| Compound | Symmetry | Case | Method | Remark | Result | experiment |
|---|---|---|---|---|---|---|
| Ca5Pd | Pnma | - | DFT-r2SCAN | - | theoretical band gap 0.00 eV | - |
| Ni3Pd3Pt | R-3 | - | DFT-r2SCAN | - | field gradient Vzz (Ni) 1.29 ×10²¹ V/m²; quadrupole coupling size (Ni) 5.05 MHz; highest NQR line (Ni) 2.64 MHz; field gradient Vzz (Pd) 1.06 ×10²¹ V/m² | - |
| majindeite (Mo₃Mg₂O₈) | - | magnesium monovacancy, Wyckoff position 2b at (1/3, 2/3, 0), growth conditions that minimize the defect formation energy | r2SCAN with HSE06 band edges | - | formation energy with Fermi level in mid gap 2.60 eV | - |
| Zn₃Au₄Sr₂Ge | #115 | - | DFT-r2SCAN | - | unscreened plasma energy of free electrons 4.26 eV; least unscreened plasma energy over polarisations 2.79 eV; lowest plasmon 8.95 eV; plasmonic quality −ε1/ε2 at 633 nm 0.87; sunlight absorbed by an opaque piece 29 %; daylight through a 10 nm film 25 % | - |
| ordered KTe₀.₅Se₁.₅ | #14 | - | r2SCAN+rVV10 shifted to the HSE06 gap | - | theoretical onset above band gap 0.14 eV; onset of direct absorption at 10 per μm 2.98 eV; direct absorption at 589 nm 0.00 per μm; efficiency of an ideal solar cell 0.5 μm thick by direct absorption 8.6 % | - |
| ScRbS₂ | #194 | - | DFT-PBEsol | - | volume 23.4 Å³ per atom | ScRbS2 (R-3m): volume = 23.98 Å³/atom (293 K, diffraction) |
| RhNiV₂ | #123 | - | DFT-r2SCAN | - | plasma frequency 5.96 eV; rms Fermi velocity 4.30 ×10⁵ m/s; resistivity times mean free path 6.37 ×10⁻¹⁶ Ω m²; lowest plasma frequency 5.82 eV; highest plasma frequency 6.22 eV; resistivity times mean free path along best axis 6.32 ×10⁻¹⁶ Ω m² | - |
| Sc3RhGa2 | P4/mmm | (110) surface, 4.6 Å film | PET-OMAD-S (machine-learned potential) | - | surface energy 1.37 J/m² | - |
| In3Ga21Te10Br2S12 | P3 | close pair | PBEsol+D3(BJ) | - | theoretical gap between filled and empty levels 0.000 eV | - |
| SnAl₂La₂ | #63 | - | DFT-r2SCAN | - | volume 28.1 Å³ per atom | - |
| Nb₄CTe₅ | #12 | - | DFT-r2SCAN | - | reflectance (450 nm) 43 %; reflectance (550 nm) 43 %; reflectance (633 nm) 43 %; reflectance (650 nm) 43 % | - |
| LaPtSn2 | Immm | - | DFT-r2SCAN | - | states at Fermi level with spin-orbit coupling 0.36 per eV per atom | - |
| ordered In₀.₅Al₀.₅O | #166 | calculated at 600 K | DFT-r2SCAN | These force constants put the top of the spectrum at 704 cm⁻¹, where frozen waves give 798, so the fit is doubtful; metallic, and in good metals electrons carry most of the heat; the lattice part leaves out scattering by electrons, so may be too high | lattice thermal conductivity (a) 18 W/(m K); lattice thermal conductivity (b) 18 W/(m K); lattice thermal conductivity (c) 9.8 W/(m K) | - |
| SnPbTe₂ | #166 | electrons in the conduction band | r2SCAN with spin–orbit coupling | The undoped crystal's own electrons and holes change the coefficient by 10 μV/K or more up to 10¹⁸ per cm³ at 300 K, up to 10¹⁹ at 600 K and up to 10²⁰ at 900 K, and the second set's often at heavier doping and lower temperature too. Those values, of which some even have their sign reversed, hang on the gap, and on giving electrons and holes the same relaxation time. r2SCAN usually makes a gap too narrow. HSE06 gives these bands a gap of 0.06 eV | highest power factor over relaxation time (with a coefficient of at least 100 microvolt per K, 300 K) 4.2 ×10¹⁰ W/(m K² s); highest power factor over relaxation time (with a coefficient of at least 100 microvolt per K, 600 K) 46 ×10¹⁰ W/(m K² s) | - |
| BeRu₂Si | #225 | spin-orbit: if heavy | linear response in r2SCAN | - | electron-phonon coupling λ 0.45 | - |
| ZnTi₃O | #63 | neutral oxygen monovacancy, under oxygen-rich conditions | DFT-r2SCAN | - | unrelaxed formation energy 6.38 eV; change of net moment 0.0 μB | - |
| pyrite-type MgSe₂ | #205 | selenium-site arsenic, under the most favorable growth conditions for the defect | r2SCAN with HSE06 band edges | - | formation energy with Fermi level at valence band top (charge -1) 3.01 eV | - |
| gallium antimonide (GaSb) | #216 | bromine interstitial migration, zinc-blende, q=-1 | DFT-HSE06 | In r2SCAN, at the highest saddle, a mostly filled level lies 0.26 eV above the host's conduction edge, so with that method's gap the defect may not hold this charge there | migration barrier (in all three dimensions) 0.83 eV | - |
| FeCu₅O₈ | #216 | - | r2SCAN+U | - | bulk over shear modulus 3.00; longitudinal sound speed 6.81 km/s; transverse sound speed 3.27 km/s; mean sound speed 3.68 km/s; Debye temperature 508 K; minimum lattice thermal conductivity 1.6 W/(m K) | - |
| Cu₃YO₄ | #223 | - | DFT-r2SCAN | - | log moment slope with log volume 0.69; hydrostatic bulk modulus 179 GPa | - |
| Co₂Zr₂Sc | #127 | - | DFT-r2SCAN | - | bulk modulus 107 GPa | - |
| ordered Sc₀.₁₂₅Ga₀.₈₇₅N | #8 | - | DFT-r2SCAN | - | bulk modulus 187 GPa | - |
| Ti₂PdS₄ | #227 | - | DFT-r2SCAN | - | bulk modulus 107 GPa | - |
| Cr₂BiCsO₈ | #147 | - | r2SCAN shifted to the HSE06 gap | - | onset of direct absorption at 1 per μm 3.48 eV; theoretical onset above band gap 0.26 eV; onset of direct absorption at 10 per μm 3.49 eV; direct absorption at 589 nm 0.00 per μm; efficiency of an ideal solar cell 0.5 μm thick by direct absorption 1.2 % | - |
| CuAuRb₂Se₂ | #12 | - | PET-OMAD-S (machine-learned potential) | - | lowest optical phonon at the zone centre (negative if imaginary) 28.67 cm⁻¹ | - |
| 4H-gallium(III) nitride | #186 | - | Boltzmann equation in the hybrid HSE06 | - | share of the lattice thermal conductivity that is tunnelling between modes at 300 K by the Boltzmann equation in HSE06 0.07 %; ratio of the best direction's lattice thermal conductivity to the worst's at 300 K by the Boltzmann equation in HSE06 1.14; lattice thermal conductivity in its worst direction at 300 K by the Boltzmann equation in HSE06 163.02 W/(m K); mean width of the phonons, as a share of their frequency, at 300 K by the Boltzmann equation in HSE06 0.17 %; mean lattice thermal conductivity at 300 K by the Boltzmann equation in HSE06 178.51 W/(m K); mean lattice thermal conductivity in HSE06 at 300 K in grains of 20 nm 18.7 W/(m K) | GaN (wurtzite, P63mc): thermal conductivity = 2.2 W/(cm K) (300 K) |
| antifluorite lithium telluride | - | - | AM05 | - | lattice constant a 6.491 Å | a = 6.51 Å (cF12) |
| SnZn₄Au₃La₂ | #115 | - | DFT-r2SCAN | - | interband ε2 (3 eV) 11; interband ε2 (5 eV) 7.4 | - |
| CsB₂F₈ | #12 | - | r2SCAN with spin–orbit coupling | - | magnetic anisotropy constant 0.0069 MJ/m³; magnetic anisotropy energy 0.0039 meV per magnetic atom; spin magnetisation 0.06 T | - |
| CoPt7 | Fm-3m | - | DFT-r2SCAN | - | rms displacement along one axis at 0 K (Co) 0.044 Å; rms displacement along one axis at 0 K (Pt) 0.029 Å | - |
| Ca₂O₂H₂BrCl | #156 | - | r2SCAN shifted to the HSE06 gap | - | refractive index at long wavelengths 1.72; electronic permittivity 2.95; refractive index at 589 nm 1.74; birefringence at long wavelengths 0.007; birefringence at 589 nm 0.006; Abbe number 44 | - |
| ordered CaAuIn₀.₅Ga₁.₅ | #8 | - | DFT-r2SCAN | - | permittivity at 633 nm (ε1) -2.7; permittivity at 633 nm (ε2) 21 | - |